Calculated properties

B8 Hf1 Nb2 Sn2 Ti2 (P-6m2) / r²SCAN / atomic volume 11.5 A^3/atom
Au1 O2 Y1 (P6_3/mmc) / r²SCAN / atomic volume 16.5 A^3/atom
RuPtAl2 (Fmm2) / PBEsol / atomic volume 13.5 A^3/atom
Eu1 F8 K1 Pd2 (I422) / r²SCAN / atomic volume 14.8 A^3/atom
F2 O6 Sb2 Zr1 (P-3m1) / vdW-DF3-opt2 / atomic volume 14.9 A^3/atom
Al1 Mn1 (P4/mmm) / PBEsol / atomic volume 12.7 A^3/atom
Au1 Ni2 Pb1 (Fm-3m) / BEEF-vdW / atomic volume 16.2 A^3/atom
Br6 Pd1 Pt1 (R-3) / rev-vdW-DF2 / atomic volume 25.4 A^3/atom
Ba4 Ge3 O10 (C2) / r²SCAN / atomic volume 16.8 A^3/atom
AgCuAuI2Br2 (P-4), 2 + 2 superlattice / PBEsol / atomic volume 29.1 A^3/atom
Cs1 Fe1 O4 Si1 (Imm2) / r²SCAN / atomic volume 17.2 A^3/atom
P1 Sc5 Se4 (I4/m) / r²SCAN / atomic volume 20.2 A^3/atom
Rb2CsKAg4S4 (C2/m) / HISS / atomic volume 27.4 A^3/atom
CaAgPuCl6 (P-31c) / r2SCAN+rVV10 / atomic volume 27.0 A^3/atom
C3H6N6O5 (P2_1/c), at 3 GPa / r2SCAN+D3(BJ) / atomic volume 8.5 A^3/atom [expt.: C3H6N6O5 (P21/c) at ambient pressure: volume 9.64 Å³/atom (173 K, diffraction)]
Cr12BP3 (P1) / r²SCAN / atomic volume 12.3 A^3/atom
Ga2Al2P3As (P3m1) / PBEsol / atomic volume 20.9 A^3/atom
Mg2 O3 Zn1 (I4/mmm), -0.5% biaxial strain in the (100) plane / LDA / atomic volume 9.3 A^3/atom
Al1 O6 Ru1 Sr2 (Fm-3m) / HSE06 (remark: not the ground state) / atomic volume 11.3 A^3/atom
Al3 Pd2 Y1 (P6/mmm) / r²SCAN / atomic volume 17.4 A^3/atom
Ga1 Ge1 Ru2 (P4/mmm) / LDA / atomic volume 13.2 A^3/atom
Ir1 O4 W1 (Cmmm), +0.5% biaxial strain in the (100) plane / PET-OMAD-S (machine-learned potential) / atomic volume 11.0 A^3/atom
NbVCu2Ge4 (P4mm) / r²SCAN / atomic volume 14.5 A^3/atom
Hf1 O6 Pb1 Sc2 (R3) / HISS / atomic volume 12.9 A^3/atom